formula, space group, system, expt., theory, remark, result
KBa2BiO5, No. 71, "(010) biaxial strain, ε_∥ = -1.5%, ε_⊥ = 0", -, DD-RSH-CAM, -, calculated E_g 4.71 eV
GeSnS2Se2, No. 8, -, -, rVV10, without LO-TO splitting, top zone-centre optical mode 299 1/cm
K3HfS3, No. 12, -, -, r2SCAN+rVV10, -, m_e* (14° from [10−1]) 1.0 m0; effective electron mass in the b direction 1.3 m0; m_e* (7° from [101]) 2.7 m0
YAlH6, No. 166, -, -, r2SCAN, -, energy separation between the two highest valence bands 0.00 eV
YCuS2, No. 166, -, -, r2SCAN+rVV10, -, convex hull distance ΔE_hull 137 meV atom⁻¹; cohesive energy per atom 5.15 eV/atom; density ρ 3.58 g cm⁻³
1L Bi2Se3 contacted by Mo(110), -, -, -, r2SCAN+rVV10 with HSE06 band edges, "the sheet didn't stay whole; this method failed a lab check: a barrier's change between two contacts, against spectra", hole Schottky barrier 1.378 eV
Sr2AlNbO6, Fm-3m, +3.6% uniaxial strain along [111], -, GLLB-SC, -, calculated E_g 5.40 eV
BaCaZnF6, No. 74, -, -, r2SCAN, -, mean atomic volume 14.7 Å^3/atom
"glassy SiBCaOxNy (Si:B:Ca = 64:24:12, O:N = 67:33)", -, -, -, r2SCAN with HSE06's shift, a learned potential made the glass, calculated Tauc-plot optical bandgap 5.320 eV; refractive index at 633 nm 1.658
Pd5Al2, Ibam, -, -, r2SCAN, -, Re ε_r at 633 nm wavelength -4.6; absorptive part ε_2 of the complex permittivity for 633 nm light 16
Ti3SO5, No. 157, -, -, rVV10, doubtful, harmonic average of the effective mass of holes over crystal directions 2.590 m0
Cs2NaAmI6, No. 225, -, -, r2SCAN+rVV10, -, electron DOS mass m_de 1.7 m0; 300 K effective density of conduction-band states N_C 5.4e+19 cm^-3; energy separation to the next conduction band of the same spin 3.24 eV; energy of the opposite-spin conduction band minimum above the CBM 2.84 eV; m_h* 2.1 m0; effective hole mass for density of states calculations 3.7 m0
Er3Os, No. 62, -, -, r2SCAN, -, Drude plasma energy ħΩ_p 2.07 eV; rms band velocity at the Fermi level 2.59 ×10⁵ m/s; ρ_0λ product 32.3 ×10⁻¹⁶ Ω m²; minimum unscreened plasma frequency 2.05 eV; largest principal value of ω_p 2.08 eV; ρλ product along the best axis 30.6 ×10⁻¹⁶ Ω m²
MoSi2-type Ti2Pd, No. 139, "Ru replacing Ti, 1-in-18 replacement", -, PET-MAD-S 1.6 (machine-learned potential), -, substitution energy E_sub 0.02 eV
SnGe2Si2, Imm2, -, -, HISS, -, mean atomic volume 23.5 Å^3/atom
KCaCdAlS4, Pc, -, -, "r2SCAN, of the electrons alone, at long wavelengths", -, birefringence magnitude 0.086; RI 2.066
tetragonal Sr3Ru2O7, -, -, volume 12.96 Å³/atom (diffraction), r2SCAN, -, mean atomic volume 13.1 Å^3/atom
L12 Pt3In, Pm-3m, "(311) surface, 6.0 Å film", -, PBEsol, -, D(E) averaged from about 0.2 eV below to about 0.2 eV above E_F 0.870 states/eV per atom
Ge/Al0.25Ga0.75As0.0625P0.625Sb0.3125 on GaAs(110), -, -, -, HSE06+SOC, -, ΔE_v (first layer relative to the second layer) 0.624 eV; calculated band gap E_g of the first layer 0.711 eV; calculated band gap E_g of the second layer 1.541 eV
MgZrWO6, No. 102, -, -, r2SCAN, -, largest ω_LO among the polar modes 869 1/cm
ZnTa2O6, Imm2, electrons, -, r2SCAN+SOC, -, thermopower at 600 K for a doping level of 1e+18 cm⁻³ -696 μV/K; thermopower at 600 K for a doping level of 1e+19 cm⁻³ -498 μV/K; thermopower at 600 K for a doping level of 1e+20 cm⁻³ -304 μV/K; thermopower at 600 K for a doping level of 1e+21 cm⁻³ -121 μV/K
LaYCu2Hf4N8, No. 38, -, -, vdW-DF-cx, doubtful: it includes the strain energy of another functional's geometry, mixing energy relative to LaCuHf2N4 and YCuHf2N4 in the Cmcm structure 3.392 meV atom⁻¹
EuAg5(10-10) surface, No. 191, "top layer Ag, then 2 Ag and, on the other side, top layer EuAg, then Ag", -, r2SCAN, -, average surface energy 0.84 J/m2; mean direction-averaged surface stress (tensile positive) 0.8 N/m
HgInAlSe4, No. 82, -, -, r2SCAN+rVV10, -, mean atomic volume 27.3 Å^3/atom
BaPd2O3, No. 141, evaluated at temperature T = 300 K, -, r2SCAN, -, frequency below which phonons contribute 50% of κ_L 90 1/cm; frequency below which phonons contribute 90% of κ_L 285 1/cm
Ba3CaIr2O9, P-3m1, "(10-10) surface, ending in half a plane of O over O", -, r2SCAN, -, work function φ 4.62 eV
RbBaP3O9·3H2O, P-1, -, -, r2SCAN0, -, calculated minimum vertical gap between the valence and conduction bands 8.27 eV; density ρ 2.97 g cm⁻³; E_hull (compound itself excluded from the hull) 42 meV atom⁻¹
YCuTl5, No. 123, lattice fixed to that of YCuIn5, -, HSE06, doubtful, D(E) averaged from about 0.2 eV below to about 0.2 eV above E_F 0.413 states/eV per atom
CaAl2S4, No. 70, -, -, r2SCAN, -, energy separation between the two highest valence bands 0.00 eV
Na2HgPb, No. 216, positive charge carriers (holes), -, r2SCAN+SOC, "The undoped crystal's own electrons and holes change the coefficient by 10 μV/K or more up to 10²⁰ per cm³ at 300 K, up to 10²¹ at 600 K and up to 10²¹ at 900 K, and the second set's often at heavier doping and lower temperature too. Those values, of which some even have their sign reversed, hang on the overlap, and on giving electrons and holes the same relaxation time. r2SCAN can close a real gap. HSE06 gives these bands no gap", thermopower at 300 K for a doping level of 1e+18 cm⁻³ -16 μV/K; thermopower at 300 K for a doping level of 1e+19 cm⁻³ -16 μV/K; thermopower at 300 K for a doping level of 1e+20 cm⁻³ -15 μV/K; thermopower at 300 K for a doping level of 1e+21 cm⁻³ 13 μV/K
Tl on top of BeTe(001), -, -, -, r2SCAN, -, interface energy 0.17 J/m2
ZrTiMn, No. 74, -, -, r2SCAN, -, Drude plasma energy ħΩ_p 2.37 eV; rms band velocity at the Fermi level 1.97 ×10⁵ m/s; ρ_0λ product 20.4 ×10⁻¹⁶ Ω m²; minimum unscreened plasma frequency 2.10 eV; largest principal value of ω_p 2.68 eV; ρλ product along the best axis 17.5 ×10⁻¹⁶ Ω m²